DFT results

HfCo4As2 (P42/mnm) by PBEsol → bulk modulus K 209 GPa
LaAgInGa (F-43m, No. 216) by PBEsol → bulk modulus K 69 GPa
YTiFe4 (F-43m, No. 216) by r2SCAN → bulk modulus K 119 GPa
SrAgF4 (I41/a, No. 88) by r2SCAN → bulk modulus K 54 GPa
alpha-Li2IrO3 (C2/m, No. 12) by vdW-DF2 → bulk modulus K 107 GPa [experiment: bulk modulus 106 GPa (single crystal, synchrotron single-crystal XRD to 3.8 GPa)]
Y4PtZn3 (P4/mmm, No. 123) by r2SCAN → bulk modulus K 75 GPa
Hf3Zr3As3PN2 (Cm) by PET-OMAD-S (machine-learned potential) → bulk modulus K 154 GPa
Nd5CuBi3 (P63/mcm, No. 193) by r2SCAN+rVV10 → bulk modulus K 63 GPa
HfTi2Pt9 (P-3m1, No. 164) by PBEsol → bulk modulus K 263 GPa
Mo6SnPt (Pm-3, No. 200) by optB88-vdW → bulk modulus K 236 GPa
Hg2CdTeSe2 (Cmc21, No. 36) by r2SCAN+rVV10 → bulk modulus K 49 GPa
Sc2MgPt9 (P4/mmm, No. 123) by r2SCAN → bulk modulus K 214 GPa